Simulation summary

Within HSE, Ag2CdSe4 (space group I41/a, no. 88) (under 6 GPa) is found to have an average volume per atom of 21 A^3/atom.
Within r²SCAN, Mg6RhBi2 (space group P-62m, no. 189) is found to have an average volume per atom of 23 A^3/atom.
Within r²SCAN+rVV10, Cs4CaCd3Cl12 (space group Im-3m, no. 229) is found to have an average volume per atom of 29 A^3/atom.
Within r²SCAN, ordered Sc0.25Al0.75N (space group Pm, no. 6) is found to have an average volume per atom of 11 A^3/atom.
Within r²SCAN, Sc3CuGa3 (space group C2/m, no. 12) is found to have an average volume per atom of 18 A^3/atom.
ZrNb4VN6 (space group R3, no. 146) was studied in HSE, where its average volume per atom equals 10 A^3/atom.
MgMnB2O5 (space group P-1, no. 2) was studied in HSE, where its average volume per atom equals 10 A^3/atom.
CrFe6Ge6 (space group P6/mmm, no. 191) was studied in r²SCAN, where its average volume per atom equals 14 A^3/atom.
CoGa4N5 (space group P3m1, no. 156) was studied in GGA-PBEsol, where its average volume per atom equals 11 A^3/atom.
CsLiZnS2 (space group I-4m2) was studied in PET-OMat-S (machine-learned potential), where its average volume per atom equals 24 A^3/atom.
Within DFT-LDA, Zn2Si2P3As (space group C2, no. 5) is found to have an average volume per atom of 19 A^3/atom.
C4H12Co2N2O8P2 (space group P-1) was studied in r²SCAN+U+rVV10, where its average volume per atom equals 9 A^3/atom. Measurements on C4H12Co2N2O8P2 (P-1) find a volume of 9.06 Å³/atom (293 K, diffraction).